Simulation summary

Experiment gives AlN (P63mc) at ambient pressure a volume of 10.43 Å³/atom (diffraction). Calculations on wurtzite AlN (space group P6_3mc, hexagonal) (under 20 GPa) with MEAM (force field) yield a volume of 9.7 Å³ per atom.
With r2SCAN+rVV10, we obtain for Zn2AuGaTe4 (space group I-42m) a volume of 28.8 Å³ per atom.
Calculations on Ba3Hg2O5 (space group P-3m1, trigonal) with r2SCAN+rVV10 yield a volume of 22.7 Å³ per atom.
Measurements on unstrained Lu (P63/mmc) find a volume of 29.50 Å³/atom (diffraction). With DFT-PBEsol, we obtain for hexagonal close-packed Lu (uniaxial [0001] strain of -2%) a volume of 27.1 Å³ per atom.
Calculations on CaLaP (space group R3m, rhombohedral) with r2SCAN+rVV10 yield a volume of 33.6 Å³ per atom.
In the lab, ZnS (P63mc) shows a volume of 19.81 Å³/atom (diffraction). With DFT-PBEsol, we obtain for wurtzite ZnS a volume of 19.2 Å³ per atom.
In experiments on Cu2ZnSiS4 (Pmn21), the volume is 18.26 Å³/atom (296 K, diffraction). With DFT-r2SCAN, we obtain for wurtzite-kesterite Cu2ZnSiS4 a volume of 17.9 Å³ per atom.
Calculations on Ag2GaSe2Br (space group I-4m2, tetragonal) with DFT-HSE06 yield a volume of 26.7 Å³ per atom.